According to rev-vdW-DF2, Hf25Te52 (space group No. 147) has a mean atomic volume of 30 Å³ per atom.

At the r²SCAN level, Sc2Pd2Sn (space group R-3m) shows a Sc 3d contribution to N(EF) in states per eV per Sc atom of 0.36, a Pd 4d contribution to N(EF) in states per eV per Pd atom of 0.051, a Sn 5s contribution to N(EF) in states per eV per Sn atom of 0.004 and a Sn 5p contribution to N(EF) in states per eV per Sn atom of 0.080.

At the r2SCAN + spin-orbit coupling level, holes in K2TiHF7 (space group P21/m) (remark: The holes are so heavy that they may hop rather than move in bands, which the calculation assumes) shows a S (300 K, doping 1e+18 cm⁻³) of 858 μV/K, a S (300 K, doping 1e+19 cm⁻³) of 660 μV/K, a S (300 K, doping 1e+20 cm⁻³) of 461 μV/K and a S (300 K, doping 1e+21 cm⁻³) of 261 μV/K.

According to HSE, BiGaO3 (space group No. 26) has a calculated bandgap of 3.6 eV.

At the GGA-PBEsol level, Mn4Ni5 (space group No. 139) ((001) plane strained biaxially by -1.5%) (remark: not the ground state) shows a net magnetic moment μ of 1.6 μB/atom.

According to HSE, Cl substituting for O (site 3 of 6) in Mg3InAlO6 (space group R3m) (1 in 18) has a calculated largest energy gap near the Fermi level of 3.377 eV and a calculated HOMO-LUMO energy gap ΔEHL of 0.000 eV.

According to r2SCAN+rVV10 shifted to the HSE06 gap, Ge2P2S6 (space group No. 7) has a direct absorption edge (α = 1 μm⁻¹) of 3.14 eV, a calculated offset of the absorption onset above the band gap of 0.25 eV, a direct absorption edge (α = 10 μm⁻¹) of 3.38 eV, a direct-transition absorption coefficient α(589 nm) of 0.00 per μm and an ideal solar cell efficiency for a 0.5 μm thick absorber with direct absorption only of 3.7 %.

At the r2SCAN+rVV10 level, Sn3AsSCl (space group No. 11) shows an average Bader charge of Sn of 0.88 e, an average Bader charge of As of -0.91 e, an average Bader charge of S of -1.02 e and an average Bader charge of Cl of -0.72 e.

At the r2SCAN+rVV10 with HSE06 band edges level, N incorporated on the S sublattice (NS) in TiS3 (space group No. 11) (Wyckoff position 2e at (0.62, 0.25, 0.83)) shows a ZPL position for electron capture by a center of charge 0 of 0.61 eV, a relaxation energy E_rel (electron capture, initial charge 0) of 0.31 eV, an average phonon energy for electron capture in charge state 0 of 42 meV, a lower-bound Huang-Rhys factor for capture of an electron by the defect with charge 0 of 7.3 and a classical activation energy for non-radiative electron capture by a centre of charge 0 of 0.08 eV.

At the r²SCAN level, aragonite-type LaBO3 shows an abs(CQ) for B of 2.65 MHz and a highest B NQR frequency of 1.33 MHz.

At the r2SCAN+rVV10 level, hexagonal NbN(10-10) on trigonal CaMg2As2(0001), lattice match 4 (remark: this method failed a lab check: work of separation) shows a work of separation of 1.07 J m⁻².

According to r²SCAN, TiPd8Al2 (space group No. 12) has a formation energy per atom of -0.6 eV per atom.

At the r²SCAN level, Mg4CdIn3 (space group No. 123) shows a color coordinate L* of 94, a color coordinate a* of -1, a CIELAB b* (+ yellow, − blue) of 2 and a CIELAB chroma of 3.

At the r2SCANh level, CdP2Se3 (space group No. 143) shows a mean atomic volume of 30 Å³ per atom.

According to r²SCAN, HfZrPtS6 (space group No. 156) has an electron effective mass of 0.64 m₀.

At the r²SCAN level, TiN on H-terminated diamond(110) shows a specific interface energy γi of 0.64 J m⁻².

At the r2SCAN+rVV10 level, KLiZn2Cl6 (space group No. 15) shows a 3p-projected electron count per K site in the occupied bands of 6.0, a centroid of the occupied K 3p PDOS (E_VBM = 0) of -10.98 eV, a 3d-projected electron count per Zn site in the occupied bands of 10, a centroid of the occupied Zn 3d PDOS (E_VBM = 0) of -4.91 eV, a 3p-projected electron count per Cl site in the occupied bands of 5.7 and a centroid of the occupied Cl 3p PDOS (E_VBM = 0) of -1.34 eV.

According to r²SCAN, CoSi (space group C2/m) has an elastic stiffness constant C44 of 97.3 GPa, an elastic stiffness constant C55 of 146 GPa, an elastic stiffness constant C66 of 137 GPa, an elastic stiffness constant C15 of -33.2 GPa, an elastic stiffness constant C25 of 16.1 GPa and an elastic stiffness constant C35 of -22.1 GPa.

According to r²SCAN, Sr6Ga2Bi (space group Immm) has a number of interstitial electrons per formula unit of 0.57.

At the r2SCAN+rVV10 shifted to the HSE06 gap level, TlUH2F8 (space group No. 2) shows a static index of refraction (electronic only) of 1.56, an electronic contribution to the dielectric constant of 2.43, a 589 nm refractive index of 1.57, a birefringence in the long-wavelength limit of 0.061, a refractive-index anisotropy at 589 nm of 0.063 and an Abbe value of 57.

At the r2SCAN with HSE06 band edges level, interstitial H (H_i) in La2TiO5 (space group No. 62) shows a charge-state transition level (−1/+1) referenced to the VBM of 3.32 eV and a charge-state transition level (−1/+1) under the CBM of 1.81 eV.

At the r²SCAN level, GeSbF5 (space group No. 15) (remark: doubtful) shows a directionally averaged hole effective mass (harmonic mean) of 0.894 m₀.

At the r2SCAN+D3(BJ) level, CH3Cl3Sn (space group Pnma) (at 3 GPa) shows a mean atomic volume of 16 Å³ per atom. As measured, CH3Cl3Sn (Pnma) at ambient pressure has a volume of 20.38 Å³/atom (293 K, diffraction).

According to r²SCAN, Na3Np2TiS6 (space group No. 12) has a saturation magnetization of 0.39 T.

According to r2SCAN with HSE06 band edges, interstitial H (H_i) in MgZn2N2 (space group No. 164) (growth conditions most conducive to defect formation) has a ΔHf (EF = E_VBM + Eg/2) of 0.56 eV.

According to HSEsol, In4B2N4AsP (space group No. 8) has a calculated Eg^dir of 0.348 eV.

According to SG4, a (11-20) slab of YZrB4 (space group No. 191) (9.6-Å-thick slab) has a calculated bandgap of 0.0 eV.

According to r2SCAN + spin-orbit coupling, electrons in Ba2YInSe5 (space group Cmc21) has a (PF/τ)_max (300 K) of 2.3 ×10¹⁰ W/(m K² s), a (PF/τ)_max (600 K) of 7.5 ×10¹⁰ W/(m K² s) and a (PF/τ)_max (900 K) of 14 ×10¹⁰ W/(m K² s).

At the r²SCAN level, TiW5Re2 (space group No. 166) shows a modulus of rigidity (G) of 155 GPa and a Young's modulus E of 399 GPa.

According to HSE, IrCo5Ag2 (space group No. 38) (uniaxial [001] strain of +0.5%) has a calculated bandgap of 0.0 eV.

At the r2SCAN+rVV10 level, Li4CuI5 (space group R3m) shows an electron effective mass of 0.33 m₀.

According to r2SCAN + spin-orbit coupling, free carriers (electrons) in Na2Mg(SO3)2·2H2O (space group No. 2) has a (PF/τ)_max (300 K) of 6.1 ×10¹⁰ W/(m K² s), a (PF/τ)_max (600 K) of 16 ×10¹⁰ W/(m K² s) and a (PF/τ)_max (900 K) of 21 ×10¹⁰ W/(m K² s).